In7PBi4Sb2 in R3m by LDA => calculated band gap 0.00 eV
Ti2TaBi in P4/mmm by HSE12s => calculated band gap 0.00 eV
TiV4Cr in F-43m by HSEsol => calculated band gap 0.00 eV
SrFe4Am3O12 in Pm by HSE06 => calculated band gap 0.64 eV
CsPdO6Br in P312 by HSE06 => calculated band gap 3.31 eV
CaInMo2O8 in I-4 by HSE06 => calculated band gap 1.80 eV
TlPF6 in R-3m by HSE06 => calculated band gap 7.50 eV
Y2GeWO8 in I-4 by HSE06 => calculated band gap 4.59 eV
Sr2YCu3O6 in P4/mmm by HSE06 => calculated band gap 2.68 eV
MgGeN2 in R-3m, [1-100] axis strained uniaxially by -0.5% by HSE06 => calculated band gap 3.85 eV; vs experimental value: MgGeN2 (Pna21): band gap = 4.28 eV (film, optical transmittance)
Ca3Sr3As4P2 in P-62m, in the Ba3Sr3As4P2 lattice by LDA => calculated band gap 0.00 eV
SrAt2 in P-3m1 by r2SCAN+rVV10 => calculated band gap 3.42 eV
NaTcF5 in C2/c by HSE06 => calculated band gap 3.50 eV
BaNd2Sc2O7 in P42/mnm by HSE06 (remark: 4f levels left out) => calculated band gap 5.16 eV
Ba2Pt3 in P-3m1 by HSE06 => calculated band gap 0.00 eV
Cu2MgO4 in I41/amd, no spin by r2SCAN+U => calculated band gap 1.01 eV